Calculated properties

| Crystal | Space group | Case | Method | Result | measured |
|---|---|---|---|---|---|
| PbF<sub>2</sub> | Fm-3m | - | SCAN | C<sub>33</sub> 117 GPa; C<sub>44</sub> 24.2 GPa; C<sub>66</sub> 24.2 GPa | C44 = 24.54 GPa (fluorite, single crystal) |
| NdScO3 | Pnma | - | vdW-DF2 | C<sub>33</sub> 260 GPa; C<sub>44</sub> 81.8 GPa; C<sub>66</sub> 95.7 GPa | - |
| Pd4Ag2ZnHg | P4/mmm | - | DFT (PBEsol) | C<sub>33</sub> 170.9 GPa; C<sub>44</sub> 84.69 GPa; ν<sub>VRH</sub> 0.379; longitudinal sound speed in the polycrystalline material 4.148 km/s; transverse sound velocity v<sub>t</sub> of the polycrystalline aggregate 1.833 km/s; Θ<sub>D</sub> (elastic) 246.9 K | - |
| strontianite (SrCO<sub>3</sub>) | Pnma | - | DFT (PBE) | C<sub>33</sub> 95.5 GPa; C<sub>44</sub> 32.7 GPa; C<sub>66</sub> 22.9 GPa | - |
| LiIn3Sb2Te2 | P-4m2 | - | DFT (PBEsol) | C<sub>33</sub> 39.04 GPa; C<sub>44</sub> 16.36 GPa; ν<sub>VRH</sub> 0.306; longitudinal sound speed in the polycrystalline material 3.137 km/s; transverse sound velocity v<sub>t</sub> of the polycrystalline aggregate 1.659 km/s; Θ<sub>D</sub> (elastic) 171.3 K | - |
| tetragonal GaAgS<sub>2</sub> | - | - | optB86b-vdW | C<sub>33</sub> 75.0 GPa; C<sub>44</sub> 18.1 GPa; C<sub>66</sub> 31.3 GPa | C33 = 75.8 GPa (tetragonal, single crystal, 298 K), C44 = 24.1 GPa (chalcopyrite, Brillouin scattering), C66 = 31.4 GPa (average of published measurements) |
| V<sub>6</sub>HfP<sub>4</sub> | P-6m2 | on the lattice of HfCr6P4 | DFT (PBEsol) | C<sub>33</sub> 383.8 GPa; C<sub>44</sub> 127.5 GPa; ν<sub>VRH</sub> 0.354; longitudinal sound speed in the polycrystalline material 7.483 km/s; transverse sound velocity v<sub>t</sub> of the polycrystalline aggregate 3.559 km/s; Θ<sub>D</sub> (elastic) 519.3 K | - |
| CdMgSi<sub>2</sub>Sb<sub>4</sub> | I-4 | - | DFT (PBEsol) | C<sub>33</sub> 61.72 GPa; C<sub>44</sub> 29.29 GPa; frequency of the highest optical mode at Γ in the computed cell 333.4 cm⁻¹; ν<sub>VRH</sub> 0.308; longitudinal sound speed in the polycrystalline material 4.048 km/s; transverse sound velocity v<sub>t</sub> of the polycrystalline aggregate 2.131 km/s | - |